First-principles data

As measured, TbMnO3 (Pnma) has a smallest direct gap of 1.7 eV (single crystal, 295 K, ellipsometry). Within DFT-HSE06, perovskite TbMnO3 (remark: 4f levels left out) is found to have a calculated minimum direct energy gap of 2.90 eV.

cubic K2PtBr6 (No. 225) was studied in DFT-HSE06, where its calculated minimum direct energy gap equals 2.01 eV, its calculated energy gap including spin-orbit interaction equals 1.94 eV and its calculated direct gap Eg,dir with spin-orbit coupling included equals 2.04 eV.

Within DFT-HSE06, C7H12O6 (P21) is found to have a calculated minimum direct energy gap of 6.10 eV and a calculated energy gap including spin-orbit interaction of 6.03 eV.

Within DFT-HSE06, SrCuCrS3 (No. 11) is found to have a calculated minimum direct energy gap of 1.48 eV.

Within DFT-HSE06, YAlHf2O7 (No. 63) is found to have a calculated minimum direct energy gap of 5.46 eV and a calculated energy gap including spin-orbit interaction of 5.41 eV.

Within DFT-HSE06, Cu2CdGeTe2Se2 (No. 5) is found to have a calculated minimum direct energy gap of 0.79 eV, a calculated energy gap including spin-orbit interaction of 0.66 eV and a calculated direct gap Eg,dir with spin-orbit coupling included of 0.66 eV.

Within DFT-HSE06, C17H16O (No. 4) is found to have a calculated minimum direct energy gap of 4.16 eV and a calculated energy gap including spin-orbit interaction of 4.14 eV.

Within DFT-r2SCAN, Eu(TeO3)Cl (No. 62) is found to have a calculated minimum direct energy gap of 0.47 eV and a calculated energy gap including spin-orbit interaction of 0.48 eV.

Within DFT-HSE06, Sr3CoNbO7 (No. 1) is found to have a calculated minimum direct energy gap of 1.86 eV.

LiCu2TaSe4 (No. 111) was studied in DFT-HSE06, where its calculated minimum direct energy gap equals 2.81 eV, its calculated energy gap including spin-orbit interaction equals 2.34 eV and its calculated direct gap Eg,dir with spin-orbit coupling included equals 2.81 eV.

KC2N3 (No. 14) was studied in DFT-HSE06, where its calculated minimum direct energy gap equals 5.09 eV.

rhombohedral BiAlO3 was studied in DFT-HSE06, where its calculated minimum direct energy gap equals 4.11 eV and its calculated energy gap including spin-orbit interaction equals 3.67 eV.

Within DFT-HSE06, Li2CrVO4 (No. 12) is found to have a calculated minimum direct energy gap of 3.09 eV.

C10H11N3OS (No. 2) was studied in r2SCAN+rVV10, where its calculated minimum direct energy gap equals 2.89 eV.

CaMg2NpO6 (R3) was studied in DFT-HSE06, where its calculated minimum direct energy gap equals 4.18 eV.

BaSrFe4O8 (No. 44) was studied in r2SCAN+U, where its calculated minimum direct energy gap equals 3.54 eV.

LiBiSi2O6 (No. 15) was studied in DFT-HSE06, where its calculated minimum direct energy gap equals 5.10 eV and its calculated energy gap including spin-orbit interaction equals 4.64 eV.

In the lab, SiO2 (P42/mnm) shows an optical gap of 8.75 eV (single crystal, 290 K, optical absorption threshold). In the lab, SiO2 (amorphous, fused silica) shows a band gap of 9.0 eV (298 K). SiO2 (C2/m) was studied in DFT-HSE06, where its calculated minimum direct energy gap equals 7.35 eV and its calculated energy gap including spin-orbit interaction equals 7.35 eV.

orthorhombic Y2TiO5 was studied in DFT-HSE06, where its calculated minimum direct energy gap equals 5.33 eV.

Ce2CoTiS5 (No. 36) was studied in DFT-HSE06, where its calculated minimum direct energy gap equals 0.82 eV.

Within DFT-HSE06, CaSO4·2H2O gypsum is found to have a calculated minimum direct energy gap of 7.90 eV and a calculated energy gap including spin-orbit interaction of 7.89 eV.

Within DFT-HSE06, Nd2Zr2O5S2 (I4/mmm) (remark: 4f levels left out) is found to have a calculated minimum direct energy gap of 3.31 eV.

Li3Sc(BO3)2 (No. 14) was studied in GW (G0W0 from r2SCAN), where its calculated minimum direct energy gap equals 8.45 eV, its quasiparticle renormalization factor Z at the VBM equals 0.79 and its Z(CBM) equals 0.80.

Rb3Fe2Se4 (No. 62) was studied in DFT-HSE06, where its calculated minimum direct energy gap equals 2.45 eV.

Within CAM-B3LYP, vacancy-ordered double perovskite Cs2SnBr6 (structure relaxed with r2SCAN+rVV10) is found to have a calculated minimum direct energy gap of 5.03 eV.

BaAg2HfSe4 (No. 23) was studied in DFT-HSE06, where its calculated minimum direct energy gap equals 1.84 eV, its calculated energy gap including spin-orbit interaction equals 1.45 eV and its calculated direct gap Eg,dir with spin-orbit coupling included equals 1.84 eV.

Experimentally, CdTe (F-43m) has a band gap of 1.44 eV (β, 300 K), a band gap of 1.44 eV (cubic, direct) and a density of 5.86 g/cm³ (300 K). zinc-blende CdTe (F-43m) was studied in r2SCANh, where its calculated minimum direct energy gap equals 1.65 eV, its calculated energy gap including spin-orbit interaction equals 1.37 eV, its crystallographic density Dx equals 5.66 g/cm^3 and its formation energy with respect to competing phases equals -357 meV atom⁻¹.

Rb2CeCu2Se4 (No. 12) was studied in DFT-HSE06, where its calculated minimum direct energy gap equals 1.33 eV, its calculated energy gap including spin-orbit interaction equals 0.98 eV and its calculated direct gap Eg,dir with spin-orbit coupling included equals 1.21 eV.

Within DFT-HSE06, BaTe4O9 (No. 15) is found to have a calculated minimum direct energy gap of 4.41 eV, a calculated energy gap including spin-orbit interaction of 4.23 eV and a calculated direct gap Eg,dir with spin-orbit coupling included of 4.38 eV.

Within DFT-HSE06, BeGeP2 (No. 33) is found to have a calculated minimum direct energy gap of 1.79 eV.

Within DFT-HSE06, BaSrRhP (Amm2) is found to have a calculated minimum direct energy gap of 0.45 eV, a calculated energy gap including spin-orbit interaction of 0.12 eV and a calculated direct gap Eg,dir with spin-orbit coupling included of 0.47 eV.

Within r2SCAN+rVV10, Hg3SbI3 (No. 6) is found to have a calculated minimum direct energy gap of 0.67 eV and a calculated energy gap including spin-orbit interaction of 0.62 eV.